Calculations on Sr2Pt3AuGe4 (space group P-4m2) with r²SCAN yield a ΔE_hull of 6 meV/atom, a cohesive energy per atom of 4.73 eV/atom, an electronic density of states at the Fermi level N(E_F) of 0.40 per eV per atom, an unrenormalized Sommerfeld coefficient γ_0 of 9.5 mJ/(mol K²), a crystal density of 10.33 g/cm3 and a formation energy with SOC of -0.758 eV/atom.
With r²SCAN, we obtain for P2 Rh1 Zr6 (space group P6̄2m, no. 189) a ΔE_hull of 71 meV/atom, a cohesive energy per atom of 6.09 eV/atom, an electronic density of states at the Fermi level N(E_F) of 0.93 per eV per atom, an unrenormalized Sommerfeld coefficient γ_0 of 19.71 mJ/(mol K²) and a crystal density of 6.86 g/cm3.
With PBEsol+DMFT, we obtain for Pt2 Ta1 Ti1 (space group P4/mmm, no. 123) (on the lattice of TaTiRu2) a γ of 12.480 mJ/(mol K²).
With PBEsol+DMFT, we obtain for Mo1 Pt1 Ta2 (space group P4/mmm, no. 123) a γ of 8.892 mJ/(mol K²).
With PBEsol+DMFT, we obtain for Hf5 Pd1 (space group P4/mmm, no. 123) a γ of 13.086 mJ/(mol K²).
Calculations on Ni3Sn2 with Pt on 6 of 12 Ni sites and In on 3 of 8 Sn sites with r²SCAN yield a relative formation volume of -10.4 %, a heat of formation of -0.440 eV/atom and a decomposition energy (compound minus competing phases) of 0.015 eV/atom.
With self-consistent phonons (a learned potential corrected by r2SCAN, on DFT's structure as the potential relaxed it when warm), we obtain for Rh7 Si6 Ti4 (space group Im3̄m, no. 229) (temperature: 300) a SCPH vibrational entropy S_vib at 300 K (r2SCAN-corrected potential) of 450 J/(mol K), a SCPH stabilisation temperature with a machine-learned force field corrected to the r2SCAN level of 0.0 K and an anharmonicity score at 300 K for classical nuclei from SCPH with an r²SCAN-corrected ML potential of 0.19.
Calculations on Pd₂₀Sb₇ with 2 of 20 Pd atoms replaced by Zn and 2 of 7 Sb atoms by Bi with r²SCAN (remark: it fails the test of stability) yield a relative formation volume of -13.96 %, a heat of formation of -0.3961 eV/atom and a decomposition energy (compound minus competing phases) of 0.0576 eV/atom.
Calculations on Ba7 F23 Mn8 O10 V2 (space group Cmmm, no. 65) with r2SCAN+U yield a ΔE_hull of 0.0 meV/atom, an electronic density of states at the Fermi level N(E_F) of 0.07 per eV per atom, an unrenormalized Sommerfeld coefficient γ_0 of 8.0 mJ/(mol K²) and a crystal density of 4.78 g/cm3.
With r²SCAN, we obtain for Cu3 Mn1 (space group Pm3̄m, no. 221) a ΔE_hull of 51 meV/atom, a cohesive energy per atom of 3.72 eV/atom, an electronic density of states at the Fermi level N(E_F) of 0.45 per eV per atom, an unrenormalized Sommerfeld coefficient γ_0 of 4.24 mJ/(mol K²) and a crystal density of 8.23 g/cm3.
Calculations on Fe1 H6 Mg2 (space group Fm3̄m, no. 225) with PET-OMAD-S (machine-learned potential) yield a lowest optical phonon frequency at Γ (imaginary shown as negative) of 208.8 cm⁻¹, an orientation-averaged linear thermal expansion coefficient α_L(300 K) of 26.91 10⁻⁶/K, a thermodynamic Grüneisen parameter γ_th at 300 K of 2.182, an isobaric heat capacity at 300 K of 114.66 J/(mol K) and an entropy (298.15 K) of 95.40 J/(mol K). Experimentally, it has a linear thermal expansion coefficient of 19.5 10⁻⁶/K (powder, 295 K, high-temperature X-ray diffraction).
With r²SCAN, we obtain for Ge2 Sr1 Zn2 (space group C2/m, no. 12) a ΔE_hull of 0.0 meV/atom, a cohesive energy per atom of 2.92 eV/atom, an electronic density of states at the Fermi level N(E_F) of 0.09 per eV per atom, an unrenormalized Sommerfeld coefficient γ_0 of 1.10 mJ/(mol K²) and a crystal density of 5.97 g/cm3.